Computed values

Measurements on CdO (Fm-3m) find a linear thermal expansion coefficient of 13.2 10⁻⁶/K (NaCl type, mean coefficient on heating, labelled alpha-1000), a heat capacity of 43.4 J/(mol K) (rock-salt) and a standard entropy of 54.8 J/(mol K) (monteponite, 298.15 K). According to DFT (PBEsol), CdO (space group Fm-3m) has a mean linear expansion coefficient α at 300 K of 12.79 ppm/°C, a Grüneisen parameter at 300 K of 1.971, an isobaric heat capacity at 300 K of 45.72 J/(mol K) and a third-law entropy at 298.15 K of 57.00 J/(mol K).
As measured, ZnGa2Se4 (phase not stated) has a heat capacity of 166.6 J/(mol K) (300 K, smoothed values). According to PET-OMAD-S (machine-learned potential), defect chalcopyrite ZnGa2Se4 has a mean linear expansion coefficient α at 300 K of 10.98 ppm/°C, a Grüneisen parameter at 300 K of 0.807, an isobaric heat capacity at 300 K of 166.60 J/(mol K) and a third-law entropy at 298.15 K of 254.80 J/(mol K).
Measurements on AlP (F-43m) find a linear thermal expansion coefficient of 4.5 10⁻⁶/K (300 K), a heat capacity of 42.2 J/(mol K) (300 K) and a standard entropy of 11.3 cal/(mol K) (298 K). According to PET-OMAD-S (machine-learned potential), zinc-blende AlP (space group F-43m, No. 216) has a mean linear expansion coefficient α at 300 K of 2.759 ppm/°C, a Grüneisen parameter at 300 K of 0.409, an isobaric heat capacity at 300 K of 41.46 J/(mol K) and a third-law entropy at 298.15 K of 43.14 J/(mol K).
As measured, TiNiSn (F-43m) has a linear thermal expansion coefficient of 10.3 10⁻⁶/K (cubic half-Heusler, 295 K, temperature-dependent powder X-ray diffraction). At the PET-OMAD-S (machine-learned potential) level, half-Heusler TiNiSn (space group F-43m, No. 216) shows a mean linear expansion coefficient α at 300 K of 9.056 ppm/°C, a Grüneisen parameter at 300 K of 1.487, an isobaric heat capacity at 300 K of 69.99 J/(mol K) and a third-law entropy at 298.15 K of 87.60 J/(mol K).
According to PET-OMAD-S (machine-learned potential), CsK3F4 (space group Pm-3m, No. 221) has a mean linear expansion coefficient α at 300 K of 34.18 ppm/°C, a Grüneisen parameter at 300 K of 1.574, an isobaric heat capacity at 300 K of 201.28 J/(mol K) and a third-law entropy at 298.15 K of 322.16 J/(mol K).
Experiment gives CsH (Fm-3m) a heat capacity of 40.6 J/(mol K) (298 K). According to DFT (PBE), rock-salt CsH (space group Fm-3m) (remark: doubtful) has a mean linear expansion coefficient α at 300 K of 44.68 ppm/°C, a Grüneisen parameter at 300 K of 1.200, an isobaric heat capacity at 300 K of 43.18 J/(mol K) and a third-law entropy at 298.15 K of 74.30 J/(mol K).
Measurements on NiAl (Pm-3m) find a linear thermal expansion coefficient of 15.1 10⁻⁶/K (B2 (CsCl type)), a heat capacity of 45.9 J/(mol K) (300 K) and a standard entropy of 12.93 cal/(mol K) (CsCl type, 298 K). At the DFT (PBE) level, B2 NiAl (space group Pm-3m, No. 221) shows a mean linear expansion coefficient α at 300 K of 12.82 ppm/°C, a Grüneisen parameter at 300 K of 1.970, an isobaric heat capacity at 300 K of 46.48 J/(mol K) and a third-law entropy at 298.15 K of 53.56 J/(mol K).
In the lab, ZrC (Fm-3m) at ambient pressure shows a linear thermal expansion coefficient of 6.82 10⁻⁶/K and a heat capacity of 38 J/(mol K). In the lab, ZrC (cubic, Fm-3m) at ambient pressure shows a standard entropy of 33.3 J/(mol K) (298 K). According to PET-OMAD-S (machine-learned potential), rock-salt ZrC (space group Fm-3m) (at 8 GPa) has a mean linear expansion coefficient α at 300 K of 5.852 ppm/°C, a Grüneisen parameter at 300 K of 1.655, an isobaric heat capacity at 300 K of 37.48 J/(mol K) and a third-law entropy at 298.15 K of 32.80 J/(mol K).
According to DFT (PBEsol), B2 RuAl (space group Pm-3m, No. 221) has a mean linear expansion coefficient α at 300 K of 7.863 ppm/°C, a Grüneisen parameter at 300 K of 1.828, an isobaric heat capacity at 300 K of 45.84 J/(mol K) and a third-law entropy at 298.15 K of 50.82 J/(mol K).
In experiments on RbCl (Fm-3m), the linear thermal expansion coefficient is 36 10⁻⁶/K (300 K), the Grüneisen parameter is 1.44, the heat capacity is 52.38 J/(mol K) (298 K) and the standard entropy is 96 J/(mol K) (cubic, 298 K). At the DFT (PBE) level, rock-salt RbCl shows a mean linear expansion coefficient α at 300 K of 41.78 ppm/°C, a Grüneisen parameter at 300 K of 1.645, an isobaric heat capacity at 300 K of 52.16 J/(mol K) and a third-law entropy at 298.15 K of 98.38 J/(mol K).
At the DFT (PBEsol) level, CsRb3Pd2C4 (space group Cm) shows a mean linear expansion coefficient α at 300 K of 20.49 ppm/°C, a Grüneisen parameter at 300 K of 1.177, an isobaric heat capacity at 300 K of 215.7 J/(mol K) and a third-law entropy at 298.15 K of 367.6 J/(mol K).
Experiment gives LaPb3 (Pm-3m) a linear thermal expansion coefficient of 17.7 10⁻⁶/K (298 K, thermal expansion measured between 77 and 900 K). At the DFT (PBEsol) level, LaPb3 (space group Pm-3m, No. 221) shows a mean linear expansion coefficient α at 300 K of 17.48 ppm/°C, a Grüneisen parameter at 300 K of 2.017, an isobaric heat capacity at 300 K of 103.68 J/(mol K) and a third-law entropy at 298.15 K of 216.16 J/(mol K).
Experiment gives RbF (Fm-3m) a linear thermal expansion coefficient of 27.5 10⁻⁶/K (295 K), a Grüneisen parameter of 1.427 (rock salt, 300 K, pulse ultrasonic), a heat capacity of 50.67 J/(mol K) (rock-salt, 298 K) and a standard entropy of 75.3 J/(mol K) (rock-salt, 298 K). At the PET-OMAD-S (machine-learned potential) level, rock-salt RbF (space group Fm-3m) shows a mean linear expansion coefficient α at 300 K of 37.21 ppm/°C, a Grüneisen parameter at 300 K of 1.770, an isobaric heat capacity at 300 K of 50.92 J/(mol K) and a third-law entropy at 298.15 K of 81.04 J/(mol K).
At the DFT (PBEsol) level, TiSiRu2 (space group P4/mmm, No. 123) shows a mean linear expansion coefficient α at 300 K of 6.963 ppm/°C, a Grüneisen parameter at 300 K of 1.952, an isobaric heat capacity at 300 K of 89.96 J/(mol K) and a third-law entropy at 298.15 K of 96.20 J/(mol K).
When SrO (Fm-3m) is measured, the linear thermal expansion coefficient is 13.5 10⁻⁶/K (cubic, 293 to 923 K), the Grüneisen parameter is 1.743 (rock salt, 298 K, thermodynamic, from expansion, bulk modulus and heat capacity), the heat capacity is 45 J/(mol K) (298 K) and the standard entropy is 55.5 J/(mol K) (cubic, 298 K). According to DFT (PBE), rock-salt SrO has a mean linear expansion coefficient α at 300 K of 14.28 ppm/°C, a Grüneisen parameter at 300 K of 1.700, an isobaric heat capacity at 300 K of 46.24 J/(mol K) and a third-law entropy at 298.15 K of 56.88 J/(mol K).
Experiment gives Pt (Fm-3m) at ambient pressure a linear thermal expansion coefficient of 8.9 10⁻⁶/K (298 K, bulk), a Grüneisen parameter of 2.6, a heat capacity of 26.4 J/(mol K) (293 K) and a standard entropy of 41.6 J/(mol K) (298.15 K, evaluated compilation). According to PET-OMAD-S (machine-learned potential), fcc Pt (at a pressure of 10 GPa) has a mean linear expansion coefficient α at 300 K of 8.013 ppm/°C, a Grüneisen parameter at 300 K of 2.763, an isobaric heat capacity at 300 K of 24.50 J/(mol K) and a third-law entropy at 298.15 K of 38.17 J/(mol K).
At the DFT (PBEsol) level, B2 ZrRu (space group Pm-3m, No. 221) shows a mean linear expansion coefficient α at 300 K of 6.416 ppm/°C, a Grüneisen parameter at 300 K of 1.645, an isobaric heat capacity at 300 K of 47.94 J/(mol K) and a third-law entropy at 298.15 K of 63.34 J/(mol K).
Experimentally, MgO (Fm-3m) has a linear thermal expansion coefficient of 14 10⁻⁶/K (ceramic, mean), a Grüneisen parameter of 1.5 (rock salt), a heat capacity of 37.15 J/(mol K) (single crystal, 298 K, macrocrystal) and a standard entropy of 26.95 J/(mol K) (298 K, microcrystal). According to DFT (PBEsol), MgO (space group Fm-3m) has a mean linear expansion coefficient α at 300 K of 10.91 ppm/°C, a Grüneisen parameter at 300 K of 1.558, an isobaric heat capacity at 300 K of 37.94 J/(mol K) and a third-law entropy at 298.15 K of 27.92 J/(mol K).
At the DFT (PBEsol) level, CrMo3 (space group Fm-3m, No. 225) shows a mean linear expansion coefficient α at 300 K of 5.530 ppm/°C, a Grüneisen parameter at 300 K of 1.693, an isobaric heat capacity at 300 K of 94.36 J/(mol K) and a third-law entropy at 298.15 K of 109.76 J/(mol K).
Measurements on BP (F-43m) find a linear thermal expansion coefficient of 3.2 10⁻⁶/K (zinc blende, 300 K, single-crystal XRD plus neutron powder diffraction), a heat capacity of 29.6 J/(mol K) (cubic) and a standard entropy of 6.4 cal/(mol K) (cubic, 298 K). According to PET-OMAD-S (machine-learned potential), zinc-blende BP has a mean linear expansion coefficient α at 300 K of 2.769 ppm/°C, a Grüneisen parameter at 300 K of 0.610, an isobaric heat capacity at 300 K of 30.28 J/(mol K) and a third-law entropy at 298.15 K of 21.54 J/(mol K).
In experiments on ZnSe (F-43m), the linear thermal expansion coefficient is 7.2 10⁻⁶/K (sphalerite), the Grüneisen parameter is 0 (zincblende, low-temperature limit, from thermal expansion), the heat capacity is 49 J/(mol K) (300 K) and the standard entropy is 16.8 cal/(mol K) (298 K). At the PET-OMAD-S (machine-learned potential) level, cubic ZnSe shows a mean linear expansion coefficient α at 300 K of 7.000 ppm/°C, a Grüneisen parameter at 300 K of 0.748, an isobaric heat capacity at 300 K of 47.54 J/(mol K) and a third-law entropy at 298.15 K of 72.46 J/(mol K).
According to DFT (PBEsol), Au2Bi (space group Fd-3m) has a mean linear expansion coefficient α at 300 K of 17.16 ppm/°C, a Grüneisen parameter at 300 K of 3.214, an isobaric heat capacity at 300 K of 78.06 J/(mol K) and a third-law entropy at 298.15 K of 166.89 J/(mol K).
Experiment gives CaO (Fm-3m) a linear thermal expansion coefficient of 14 10⁻⁶/K (293 to 973 K, mean), a Grüneisen parameter of 1.19 (lime, 298 K), a heat capacity of 42.8 J/(mol K) (lime, 298 K) and a standard entropy of 39.75 J/(mol K). At the DFT (PBEsol) level, rock-salt CaO (space group Fm-3m) shows a mean linear expansion coefficient α at 300 K of 11.82 ppm/°C, a Grüneisen parameter at 300 K of 1.599, an isobaric heat capacity at 300 K of 42.88 J/(mol K) and a third-law entropy at 298.15 K of 40.22 J/(mol K).
At the DFT (PBEsol) level, B2 PdIn shows a mean linear expansion coefficient α at 300 K of 17.33 ppm/°C, a Grüneisen parameter at 300 K of 2.971, an isobaric heat capacity at 300 K of 51.42 J/(mol K) and a third-law entropy at 298.15 K of 89.20 J/(mol K).
In experiments on PbSe (Fm-3m) at ambient pressure, the linear thermal expansion coefficient is 19.4 10⁻⁶/K (295 K), the heat capacity is 50.2 J/(mol K) (298.15 K, evaluated compilation) and the standard entropy is 102.5 J/(mol K) (298.15 K, evaluated compilation). In experiments on PbSe (NaCl type, Fm-3m) at ambient pressure, the Grüneisen parameter is 1.65. At the PET-OMAD-S (machine-learned potential) level, rock-salt PbSe (space group Fm-3m) (at 2 GPa) shows a mean linear expansion coefficient α at 300 K of 18.31 ppm/°C, a Grüneisen parameter at 300 K of 2.084, an isobaric heat capacity at 300 K of 50.78 J/(mol K) and a third-law entropy at 298.15 K of 100.98 J/(mol K).
At the PET-OMAD-S (machine-learned potential) level, Au4Al3Ga5 (space group P-43m, No. 215) shows a mean linear expansion coefficient α at 300 K of 12.99 ppm/°C, a Grüneisen parameter at 300 K of 1.663, an isobaric heat capacity at 300 K of 290.4 J/(mol K) and a third-law entropy at 298.15 K of 453.5 J/(mol K).
At the DFT (PBEsol) level, YRu2Si2 (space group Fmmm) shows a mean linear expansion coefficient α at 300 K of 6.513 ppm/°C, a Grüneisen parameter at 300 K of 1.410, an isobaric heat capacity at 300 K of 112.10 J/(mol K) and a third-law entropy at 298.15 K of 130.05 J/(mol K).
As measured, ZrN (Fm-3m) has a linear thermal expansion coefficient of 7 10⁻⁶/K (ceramic), a heat capacity of 40.4 J/(mol K) (298 K) and a standard entropy of 38.9 J/(mol K) (cubic, 298 K). According to PET-OMAD-S (machine-learned potential), rock-salt ZrN has a mean linear expansion coefficient α at 300 K of 6.817 ppm/°C, a Grüneisen parameter at 300 K of 1.773, an isobaric heat capacity at 300 K of 39.70 J/(mol K) and a third-law entropy at 298.15 K of 38.60 J/(mol K).
As measured, AgInTe2 (I-42d) has a linear thermal expansion coefficient of 4.3 10⁻⁶/K (chalcopyrite, polycrystal). According to PET-OMAD-S (machine-learned potential), AgInTe2 (space group I-42d) has a mean linear expansion coefficient α at 300 K of 11.06 ppm/°C, a Grüneisen parameter at 300 K of 1.088, an isobaric heat capacity at 300 K of 98.32 J/(mol K) and a third-law entropy at 298.15 K of 188.36 J/(mol K).
At the DFT (PBEsol) level, rock-salt ScAs (space group Fm-3m) (at 15 GPa) shows a mean linear expansion coefficient α at 300 K of 6.124 ppm/°C, a Grüneisen parameter at 300 K of 1.280, an isobaric heat capacity at 300 K of 45.28 J/(mol K) and a third-law entropy at 298.15 K of 51.38 J/(mol K).
In the lab, GaP (F-43m) shows a linear thermal expansion coefficient of 5.3 10⁻⁶/K (zincblende, single crystal, 300 K, n-type, 1-8e16 cm-3), a Grüneisen parameter of 0.76 (high-temperature value, thermal expansion), a heat capacity of 43.87 J/(mol K) (298 K) and a standard entropy of 12.28 cal/(mol K) (298 K). According to DFT (PBEsol), 3C-GaP has a mean linear expansion coefficient α at 300 K of 4.907 ppm/°C, a Grüneisen parameter at 300 K of 0.693, an isobaric heat capacity at 300 K of 43.76 J/(mol K) and a third-law entropy at 298.15 K of 52.60 J/(mol K).
In the lab, YVO4 (I41/amd) shows a linear thermal expansion coefficient of 7.3 10⁻⁶/K and a heat capacity of 115 J/(mol K) (zircon, 298 K). According to DFT (PBEsol), zircon-type YVO4 has a mean linear expansion coefficient α at 300 K of 3.804 ppm/°C, a Grüneisen parameter at 300 K of 0.662, an isobaric heat capacity at 300 K of 111.78 J/(mol K) and a third-law entropy at 298.15 K of 115.56 J/(mol K).